DFT results

A two-dimensional structure of In2SeS (bilayer, 180° twist, Se above a hollow site) was studied in r2SCAN+D3(BJ), where its calculated smallest direct gap equals 1.564 eV. D022 vanadium trialuminide in I4/mmm, tetragonal (ε = -2.4% along [110], all other strain components zero) was studied in PBE, where its calculated band gap equals 0.00 eV. Ca2Hg2Po in P-3m1, trigonal was studied in r²SCAN, where its volume equals 29.7 Å³ per atom. Within rev-vdW-DF2, a two-dimensional structure of Pb3SiC2 in P3m1, trigonal (thickness 1 layer) (remark: doubtful) is found to have a cleavage energy of 0.47 J/m². A sheet of Janus SnSSe in P3m1 (2 layers) was studied in PET-MAD-S 1.6+D3(BJ) (machine-learned potential), where its cleavage energy equals 0.31 J/m². zinc blende ZnS (under uniaxial strain of +1% in the [111] direction) was studied in PBEsol, where its volume equals 19.3 Å³ per atom. In experiments on unstrained ZnS (F-43m), the volume is 19.84 Å³/atom (diffraction). KCuTe2 in P4/nmm, tetragonal was studied in LDA, where its formation energy equals -0.47 eV per atom. Within LDA, NbRh3 in Pm-3m, cubic is found to have a density of states within about 0.2 eV of the Fermi level of 0.553 states/eV per atom and a mean Fermi velocity of 5.379 10⁵ m/s. Within r2SCAN with independent particles and G0W0's gap, where absorption reaches 1 per μm, RbB5C in Pm, monoclinic (gap: G0W0, wavelength: 1550, thickness: 500) (remark: 1.08 eV above the gap) is found to have a photon energy at which absorption reaches 1 per μm of 3.28 eV. zinc-blende InP in F-43m (+1.5% biaxial strain in the (111) plane, other dimensions held) was studied in Vashishta (force field), where its energy relative to the unstrained cell equals 5.732 meV/atom and its mean in-plane stress, positive in tension equals 2.331 GPa. Within r2SCAN+rVV10, RbW4S8 in P-1 (wavelength: 633, thickness: 10) is found to have a least plasma energy over polarisations of 0.09 eV, a ratio of the second-greatest to the greatest of the three principal plasma energies of 0.14, a width of the clear window above the lowest plasmon of 0.00 eV, a reflectance at 633 nm of 23 %, a plasmonic quality −ε1/ε2 at 633 nm of 0.00 and a lightness L* of 58. ZrSb in P6_3/mmc, hexagonal was studied in r2SCAN+rVV10, where its density equals 7.00 g/cm³, its cohesive energy equals 5.19 eV/atom and its states at Fermi level equals 0.655 per eV per atom. YSb2Te in P4/nmm, tetragonal was studied in r2SCAN+rVV10, where its share of sunlight that a flat surface absorbs equals 36 %, its plasmonic quality −ε1/ε2 at 633 nm equals 0.78 and its reflectance at 633 nm equals 71 %. Within r2SCAN, of the electrons alone, at long wavelengths, YAgTe2 in P-42_1m, tetragonal is found to have a birefringence of 0.143 and a refractive index of 3.124. SrPt3Ge2 in P6/mmm, hexagonal was studied in r²SCAN, where its formation energy equals -0.71 eV per atom. Within PBEsol+DMFT at 600 K with a fixed double counting, paramagnetic, Co5NiPt2 in P4/mmm (double counting: fixed, kelvin: 600) is found to have a paramagnet's gap by DMFT of 0.0 eV, a mass enhancement by DMFT of 2.9, an electronic heat capacity coefficient γ by DMFT, per formula unit of 161.8 mJ/(mol K²), a paramagnet's largest lasting local moment along one axis by DMFT of 1.2 μB and a largest instantaneous local moment along one axis by DMFT of 1.76 μB. NaCuMnSe2 in P4/nmm, tetragonal was studied in r²SCAN, where its largest atomic moment equals 3.94 μB, its magnetisation equals 0.00 T, its size of the spin polarisation at Fermi level equals 0.0 % and its lead of parallel spins over the best other order equals -375 meV per magnetic atom. Within r²SCAN, aluminum antimonide (AlSb) (external pressure of 2 GPa) is found to have a volume of 28.4 Å³ per atom. As measured, AlSb (F-43m) at ambient pressure has a volume of 28.86 Å³/atom (diffraction). Tl2Mg2Te3 in P-3m1, trigonal was studied in r2SCAN+rVV10, where its net magnetic moment equals 0.00 μB per atom. A (001)-oriented surface of PtCu4 in Immm, orthorhombic (19.5 Å thin film) was studied in r²SCAN, where its density of states within about 0.2 eV of the Fermi level equals 0.362 states/eV per atom. rock salt barium selenide (biaxially strained by -1% in the (001) plane) was studied in HSE06@PBE, where its calculated smallest direct gap equals 2.899 eV. As measured, unstrained BaSe (NaCl type, Fm-3m) has a smallest direct gap of 3.66 eV (single crystal, 2 K, direct gap at X point). Within HSE06, KH2ClF6 in P-1, triclinic is found to have a net magnetic moment of 0.00 μB per atom. Within optB88-vdW, CsCl-type rhodium aluminide is found to have a volume of 13.6 Å³ per atom. Within r²SCAN, SrCdSb2 in Pnma is found to have a density of 6.09 g/cm³, an energy above competing phases of 12 meV/atom, a cohesive energy of 2.69 eV/atom and a states at Fermi level of 0.069 per eV per atom.